Crystal & Space group & System & experiment & Method & Remark & Theoretical band gap [eV] \\
\hline
FeSi-type RuSi & No. 198 & - & band gap = 0.26 eV (electrical transport) & r²SCAN0 & - & 1.50 \\
Cd2YCsBr8 & No. 12 & - & - & HSE06 hybrid DFT & - & 3.96 \\
RuIr & No. 51 & - & - & revTPSS & - & 0.00 \\
SnRh2Np2 & No. 127 & uniaxial strain ε = +3% along [001] & - & HSE06 hybrid DFT & - & 0.00 \\
Sn2FeSc2 & No. 12 & - & - & HSE06 hybrid DFT & - & 0.00 \\
PuK3Rb2O6 & No. 12 & - & - & HSE06 hybrid DFT & - & 3.51 \\
K2PbO6H6 & No. 148 & - & - & HSE06 hybrid DFT & - & 3.82 \\
cubic SrF2 & No. 225 & - & - & HSE06+D3 & - & 9.13 \\
La4MnOS6 & P63mc & - & - & HSE06 hybrid DFT & - & 3.15 \\
Fe2Zn2OTe3 & No. 115 & - & - & r2SCAN meta-GGA & - & 0.30 \\
PaHg4I5 & No. 87 & - & - & r²SCAN+rVV10 & - & 0.62 \\
Cd6ZnS7HCl & No. 8 & - & - & HSE06 hybrid DFT & - & 2.47 \\
V3Se & I-42m & +3% uniaxial strain along [001] & - & HISS & - & 0.00 \\
Sn2Ca & No. 166 & - & - & DFT (PBEsol) & - & 0.00 \\
TiSc3Na3S8 & No. 166 & - & - & HSE06 hybrid DFT & - & 1.99 \\
Al3Cu2Ni2 & No. 160 & (11-20) surface plane, 5.4 Å thin film & - & PBEsol+DMFT & - & 0.00 \\
RhYSb & No. 216 & (1 1 0) surface plane, 4.6 Å thin film & - & DFT (PBEsol) & - & 0.00 \\
Bi2AuLa & No. 129 & - & - & r²SCAN+rVV10 & - & 0.00 \\
YInP2O8 & No. 119 & - & - & HSE06 hybrid DFT & - & 5.29 \\
HfCuTlS3 & No. 63 & - & - & HSE06 with spin-orbit coupling & - & 1.74 \\
AlFeCu2O4 & No. 164 & - & - & HSE06 hybrid DFT & doubtful: the run may have ended in a false, metastable or unconverged electronic or spin state & 2.82 \\
CdTm2S4 & No. 227 & single point on the r2SCAN geometry & optical gap = 2.4 eV (spinel, approximate, optical absorption) & G0W0@r²SCAN & 4f levels left out & 2.80 \\
SrCAs2 & No. 166 & - & - & r2SCAN meta-GGA & - & 1.02 \\
PbBaS2 & No. 6 & - & - & r2SCAN meta-GGA & - & 1.55 \\
In2PSb & No. 11 & (0 0 1) surface plane, 10.8 Å thin film & - & HSE06 hybrid DFT & - & 0.00 \\
AlFeB & No. 51 & - & - & HSE06 hybrid DFT & - & 0.00 \\
TaNbP2 & Pmm2 & - & - & HSE12s & - & 0.00 \\
cubic BaZrO3 & Pm-3m & -1% uniaxial strain along [001] & unstrained BaZrO3 (perovskite, Pm-3m): band gap = 5.0 eV (powder, optical spectroscopy) & HSE06 hybrid DFT & - & 4.63 \\
Bi4Se5S & No. 11 & - & - & r²SCAN+rVV10 & - & 1.25 \\
BaC3P3O9NH10 & No. 2 & - & - & HSE06 hybrid DFT & - & 7.58 \\
CeYbS3 & Cmcm & - & CeYbS3 (Pnma): optical gap = 1.3 eV (roughly, at an unstated temperature, by diffuse reflectance) & HSE06 hybrid DFT & - & 1.35 \\
SrRbI2Cl & No. 123 & - & - & HSE06 hybrid DFT & - & 4.58 \\